Computed values

1. Be (beryllium) (space group #194), +1.2% uniaxial strain along [0001]: GGA-PBEsol volume 8 Å^3/atom [lab value: unstrained Be (P63/mmc): volume 8.11 Å³/atom (diffraction)]